Within GFN1-xTB (tight binding), Ga4AlBAs6 (space group P3m1) (-2% biaxial strain in the (11-20) plane) is found to have an average volume per atom of 21.3 A^3/atom.
Ca2Ta2O7 (space group Fd-3m) (at 7.5 GPa) was studied in DFT-PBEsol, where its average volume per atom equals 12.3 A^3/atom. In experiments on Ca2Ta2O7 (Fd-3m) at ambient pressure, the volume is 12.67 Å³/atom (diffraction).
Within r2SCAN+U, FeAlF$_5$ (space group Immm, orthorhombic) is found to have an average volume per atom of 11.8 A^3/atom. Measurements on it find a volume of 11.71 Å³/atom (diffraction).
WTiSe$_3$Te (space group P3m1, trigonal) (-3% biaxial strain in the (0001) plane) was studied in HSE06+D3(BJ), where its average volume per atom equals 19.7 A^3/atom.
YRh$_2$Si (space group P6$_3$/mmc, hexagonal) was studied in DFT-r2SCAN, where its average volume per atom equals 16.5 A^3/atom.
Within DFT-PBEsol, ScGaAl2N4 (space group Cmmm) (+2.4% uniaxial strain along [100]) is found to have an average volume per atom of 9.5 A^3/atom.
Cs$_2$RuO$_4$ (space group Pnma, orthorhombic) was studied in DFT-r2SCAN, where its average volume per atom equals 22.6 A^3/atom.
Within r2SCANh, NbO$_2$ (space group P$\bar{1}$, triclinic) is found to have an average volume per atom of 13.8 A^3/atom. Experiment gives NbO2 (I41/a) a volume of 11.59 Å³/atom (diffraction).